Computed values

[PBEsol] B20 cobalt monosilicide: bulk modulus = 242 GPa; vs experiment: bulk modulus 207 GPa
[r2SCAN] LaYNi2 (Pmc21): bulk modulus = 70 GPa
[PBEsol] Pt5Al (P-62m): bulk modulus = 259 GPa
[SevenNet-0 (machine-learned potential)] Ta5TiCN5 (P3m1, trigonal): bulk modulus = 305 GPa
[PBEsol] Hg2Zn2Se3Te (P-4m2): bulk modulus = 54 GPa
[PBEsol] AgHg2GaSeS3 (Cm, monoclinic): bulk modulus = 62 GPa
[SevenNet-0 (machine-learned potential)] Sr2AuGa3 (P-6m2, hexagonal): bulk modulus = 31 GPa
[r2SCAN] Pd5ZnAl4 (P4/mmm, tetragonal): bulk modulus = 168 GPa
[r2SCAN] Y3ScPd12 (P4/mmm, tetragonal): bulk modulus = 142 GPa
[r2SCAN] beta-TaON (P21/c): bulk modulus = 292 GPa
[r2SCAN] Ba5Nb5O14 (P2/m): bulk modulus = 159 GPa
[r2SCAN+rVV10] chalcopyrite zinc tin arsenide: bulk modulus = 65 GPa